Ba5SrO6 (C2/m, No. 12), point defect Ni_{Sr} by r2SCAN with HSE06 band edges -> trap level Et − Ev (2+/+) 0.35 eV, trap depth Ec − Et (2+/+) 3.13 eV, trap level Et − Ev (+/0) 0.92 eV, trap depth Ec − Et (+/0) 2.56 eV, trap level Et − Ev (0/−) 2.41 eV, trap depth Ec − Et (0/−) 1.07 eV
AsS2 (P2_1, No. 4), point defect Br_{S}, Wyckoff 2a (0.32, 0.51, 0.44), at the chemical potential limit that most favors the defect by r2SCAN+rVV10 with HSE06 band edges -> ΔEf(q = +1) with the Fermi energy at the VBM 0.41 eV, ΔEf(q = 0) with the Fermi energy at the VBM 1.78 eV, ΔEf(q = -1) with the Fermi energy at the VBM 2.69 eV
RaCd2As2 (11-20) (P-3m1, No. 164), 6.8 Å thick by r2SCAN -> E_vac − E_VBM 3.8 eV
Ba4CaGe (P4/mmm) by r2SCAN -> largest atom-resolved magnetic moment 0.06 μ_B, magnetisation μ0M 0.00 T, Fermi-level spin polarization magnitude 0.00 %, min(E_non-FM) − EFM -118 meV per magnetic atom
Ni3N (0001) (P6_322, No. 182), terminated by a half-occupied layer of N, with 3 Ni beneath by r2SCAN -> workfunction 5.4 eV
amorphous Si94Al6 oxynitride with 76% N by r2SCAN (remark: a learned potential made the glass) -> static relative permittivity εr 7.658
KIn3Cl6 (P2_1/c, No. 14) by r2SCAN+rVV10 -> occupied Cl 3p band center relative to the valence band maximum -2.70 eV
La2Mn3FeGe4 (P-4m2, No. 115) by r2SCAN -> Fermi-level DOS projected onto La 5d orbitals (per eV per La atom) 0.47, Fermi-level DOS projected onto La 4f orbitals (per eV per La atom) 0.046, Fermi-level DOS projected onto Mn 3d orbitals (per eV per Mn atom) 0.30, Fermi-level DOS projected onto Fe 3d orbitals (per eV per Fe atom) 0.68, Fermi-level DOS projected onto Ge 4s orbitals (per eV per Ge atom) 0.014, Fermi-level DOS projected onto Ge 4p orbitals (per eV per Ge atom) 0.12
CdBeS2 (I-42d, No. 122), conduction electrons by HSE06 with spin–orbit coupling -> Seebeck coefficient S at T = 900 K and doping concentration 1e+18 cm⁻³ -479 μV K⁻¹, Seebeck coefficient S at T = 900 K and doping concentration 1e+19 cm⁻³ -285 μV K⁻¹, Seebeck coefficient S at T = 900 K and doping concentration 1e+20 cm⁻³ -122 μV K⁻¹
Ti4Fe3Co2 (P-3m1) by r2SCAN with spin–orbit coupling -> m_orb(Co) for M ∥ c 0.046 μ_B, m_orb(Co) for M ∥ a 0.049 μ_B
CaN (C2/m, No. 12) by r2SCAN shifted to the HSE06 gap -> refractive index n (λ → ∞) 2.59, optical permittivity ε_opt 6.70, RI at 589 nm 2.05, birefringence in the long-wavelength limit 0.303, optical birefringence at 589 nm 0.749, photon energy hν at the 1 per micron onset of direct absorption 1.28 eV
CsMnI3 (P63/mmc) by r2SCAN+U+rVV10 -> separation of the two highest valence bands in the VBM spin channel 0.00 eV
Rb2MgPu2Se6 (C2/m, No. 12) by r2SCAN+rVV10 -> number of electrons in occupied 4p states per Rb atom 6.0, occupied Rb 4p band center relative to the valence band maximum -10.63 eV, number of electrons in occupied 6d states per Pu atom 2.4, number of electrons in occupied 5f states per Pu atom 5.1, occupied Pu 5f band center relative to the valence band maximum -1.31 eV, number of electrons in occupied 4p states per Se atom 4.7
Mg3BeGa5 (10-11) (P321, No. 150) by r2SCAN -> γ_surf 0.9 J/m^2
HfPd2Ga2 (Pmmn) by r2SCAN -> interband part of Im ε(ω) at a photon energy of 0.5 eV 72, interband part of Im ε(ω) at a photon energy of 0.75 eV 55, interband part of Im ε(ω) at a photon energy of 1 eV 40, interband part of Im ε(ω) at a photon energy of 1.25 eV 27, interband part of Im ε(ω) at a photon energy of 1.5 eV 20, interband part of Im ε(ω) at a photon energy of 2 eV 18
MgNi2-type ScFe2 by r2SCAN -> volume per atom 15 Å^3/atom [experiment: ScFe2 (Fd-3m): volume 14.53 Å³/atom (diffraction)]